Simulation summary

r²SCAN predicts that silver chromium oxide (AgCrO<sub>4</sub>) (space group P2<sub>1</sub>/c) has a m<sub>h</sub>* along b of 8.6 m0, a hole effective mass along [10−1] of 11 m0 and a hole effective mass at 23° from the a* axis of 21 m0.
r²SCAN gives intermetallic Fe<sub>3</sub>Ir (space group Fm-3m) a net magnetic moment μ of 2.39 μB per atom.
r2SCAN shifted to the HSE06 gap predicts that sodium thallium indium oxide (Na<sub>3</sub>Tl<sub>2</sub>InO<sub>6</sub>) (space group C2/m) has a static index of refraction (electronic only) of 2.05, an electronic contribution to the dielectric constant of 4.19, an optical constant n at 589 nm of 2.15, an optical birefringence (λ → ∞) of 0.108, a 589 nm birefringence of 0.119 and a direct absorption edge (α = 1 μm⁻¹) of 2.89 eV.
r2SCAN+rVV10 gives C3H6P2O3 (space group Pmn21) an average Bader volume per C atom of 9.5 Å³, an average Bader volume per H atom of 6.3 Å³, an average Bader volume per P atom of 17.6 Å³ and an average Bader volume per O atom of 14.9 Å³.
r2SCAN+U gives CoIn2SnO6 (space group R3) (at 600 K) a lattice thermal conductivity along the a axis of 4.6 W m-1 K-1, a κ<sub>L</sub>,b of 4.6 W m-1 K-1 and a κ<sub>lat</sub> (c axis) of 4.6 W m-1 K-1.
HSE06 predicts that Cl on the O site next to a native O interstitial (Cl<sub>O</sub>–O<sub>i</sub>) in corundum (Al<sub>2</sub>O<sub>3</sub>) has an association energy (Fermi energy at mid-gap, positive means attraction) of 0.85 eV and an association energy (neutral pair from neutral constituents, positive means attraction) of 4.29 eV.
vdW-DF3-opt2 gives intermetallic SrMg (space group Pmma) a mean atomic volume of 35.5 Å3/atom.
r²SCAN predicts that CrPtS2 (space group R-3m) (remark: doubtful: it relaxed to a cell whose proportions differ from the given one's by over 8%) has a softest optical mode frequency at q = 0 (negative if unstable) of 110.2 cm⁻¹.
r²SCAN gives niobium manganese silicide (NbMnSi) (space group P-62m) a thermal pressure coefficient along the a axis at 300 K of 3.5 MPa/K, a b-axis thermal pressure coefficient at 300 K of 3.5 MPa/K and a thermal pressure coefficient along the c axis at 300 K of 3.6 MPa/K.
r²SCAN gives scandium rhodium silicide (ScRh<sub>3</sub>Si<sub>2</sub>) (space group Imma) a plasma frequency of 2.64 eV, a Fermi velocity v<sub>F</sub> (rms) of 4.65 ×10⁵ m/s, a ρλ of 36.4 ×10⁻¹⁶ Ω m², a minimum plasma frequency of 1.77 eV, a maximum plasma frequency of 3.82 eV and a resistivity scaling figure of merit ρλ for the best axis of 20.4 ×10⁻¹⁶ Ω m².
r²SCAN gives CsLiCdO2 (space group P3m1) a mean atomic volume of 17.0 Å3/atom.
r2SCAN+rVV10 gives Bi(0001) on Al-ended Ta2AlC(0001) (211 MAX structure) a work of separation (WoS) of 1.12 J m-2, a work of adhesion (capped at twice the metal surface energy) of 0.62 J m-2, an equilibrium wetting angle θ<sub>eq</sub> of 0 degrees and an interfacial distance of 2.42 Å.
r2SCAN with HSE06 band edges gives Cl on the O site (Cl<sub>O</sub>) in indium gallium oxide (In<sub>7</sub>GaO<sub>12</sub>) (space group C2/c) (8f site at (0.13, 0.37, 0.04)) (remark: further charges may be stable) an ε(+1/0) − E<sub>v</sub> of 2.63 eV and an E<sub>c</sub> − ε(+1/0) of 0.02 eV.
r2SCAN+rVV10 gives La<sub>2</sub>Be<sub>3</sub>B<sub>6</sub>O<sub>15</sub> (space group Cc) a formation energy of -3.02 eV atom⁻¹.
PBEsol gives a neutral C-site vacancy (V<sub>C</sub>) in Zr<sub>4</sub>InC<sub>2</sub>Se (space group P-6m2) (cell size N<sub>atoms</sub> = 32) a DOS within ~0.4 eV of E<sub>F</sub> of 0.377 states/eV per atom.
r²SCAN predicts that LiNpAsO (space group P4/nmm) has a NN Np–O separation of 2.32 Å and a NN Li–As separation of 2.58 Å.
r²SCAN predicts that Ca<sub>3</sub>Si<sub>2</sub>P<sub>4</sub> (space group P2<sub>1</sub>/c) (at a temperature of 600 K) has a phonon frequency below which 50% of the heat is carried of 64 cm⁻¹ and a phonon frequency below which 90% of the heat is carried of 147 cm⁻¹.
PET-OMAD-S (machine-learned potential) predicts that Cd<sub>5</sub>STe<sub>4</sub> (space group I-4m2) has a direction-averaged lattice contribution to the thermal conductivity at 300 K of 3.742 W m-1 K-1, a lattice thermal conductivity perpendicular to the c axis at 300 K of 4.186 W m-1 K-1 and a mean phonon thermal conductivity κ<sub>ph</sub> at 300 K, excluding phonon-isotope scattering of 3.788 W m-1 K-1.
r²SCAN gives rhombohedral BaBiO<sub>3</sub> (remark: has imaginary modes) an electronic contribution to the dielectric constant of 8.45, an ε<sub>ionic</sub> of 29.9, a refractive index (RI) of 2.91, a birefringence δ of 0.108, a R (below E<sub>g</sub>) of 0.238 and an electronic polarizability volume of 14.1 Å³ per formula unit. Experiment gives BaBiO3 (C2/m) an electronic permittivity of 7 (fit of reflectivity spectra).
r2SCAN+U predicts that Ca2AlMoO5 (space group Cc) has an energy separation to the next valence band of the same spin of 0.39 eV.
r2SCAN+rVV10 gives aluminum tantalum telluride (AlTa<sub>3</sub>Te<sub>6</sub>) (space group Pnma) a mean atomic volume of 26.6 Å3/atom.
LDA predicts that RbAgSiCl<sub>6</sub> (space group P312) (at 1 gigapascals) has a calculated energy band gap of 2.41 eV.
rev-vdW-DF2 gives InAsSe<sub>3</sub> (space group Cmc2<sub>1</sub>) a net magnetic moment μ of 0.00 μB per atom.
r²SCAN predicts that lanthanum nickel tin germanide (La<sub>2</sub>Ni<sub>4</sub>SnGe<sub>3</sub>) (space group P-4m2) has a bulk elastic modulus of 116 GPa.
r²SCAN gives Hf<sub>8</sub>C<sub>4</sub>N<sub>3</sub> (space group C2/m) a plasma frequency of 3.77 eV, a Fermi velocity v<sub>F</sub> (rms) of 5.80 ×10⁵ m/s, a ρλ of 21.8 ×10⁻¹⁶ Ω m², a minimum plasma frequency of 3.58 eV, a maximum plasma frequency of 4.03 eV and a resistivity scaling figure of merit ρλ for the best axis of 19.5 ×10⁻¹⁶ Ω m².
r2SCAN+U predicts that MnGe<sub>2</sub>O<sub>6</sub> (space group P4<sub>2</sub>/mnm) (at a temperature of 600 K) has a phonon frequency below which 50% of the heat is carried of 123 cm⁻¹ and a phonon frequency below which 90% of the heat is carried of 291 cm⁻¹.
r2SCAN+rVV10 with HSE06 band edges predicts that Al<sub>2</sub>SiTe (space group I-42d) has a p-type pinning energy E<sub>pin</sub>(p) − E<sub>VBM</sub> of 0.49 eV and an n-type Fermi-level limit below the conduction band edge of 0.02 eV.
r²SCAN gives cobalt rhodium arsenide (CoRhAs) (space group Pnma) an average Bader volume per Co atom of 10.2 Å³, an average Bader volume per Rh atom of 15.0 Å³ and an average Bader volume per As atom of 13.6 Å³.
r²SCAN predicts that intermetallic ZrZn<sub>5</sub> (space group P6/mmm) has an avg. Im ε<sub>inter</sub> for λ from 800 to 2500 nm of 31.
r2SCAN+rVV10 predicts that C<sub>5</sub>H<sub>5</sub>ClCuN<sub>2</sub>O<sub>3</sub> (space group C2/c) has a bulk elastic modulus of 24 GPa.
r2SCAN+rVV10 gives a MoP<sub>2</sub>(010)/Cu<sub>2</sub>CdSiSe<sub>4</sub>(110) junction a shortest nearest-neighbor distance across the interface of 2.20 Å and an interfacial dipole of 0.12 eV.
r2SCAN+rVV10 predicts that melt-quenched amorphous Al<sub>23</sub>Si<sub>10.4</sub>Zr<sub>3.7</sub>O<sub>62.8</sub> (remark: a learned potential made the glass) has an isochoric specific heat capacity from harmonic phonons at 100 K of 0.226 J/(g K), an isochoric specific heat capacity from harmonic phonons at 150 K of 0.379 J/(g K), an isochoric specific heat capacity from harmonic phonons at 200 K of 0.511 J/(g K), an isochoric specific heat capacity from harmonic phonons at 250 K of 0.619 J/(g K), an isochoric specific heat capacity from harmonic phonons at 300 K of 0.706 J/(g K) and an isochoric specific heat capacity from harmonic phonons at 400 K of 0.830 J/(g K).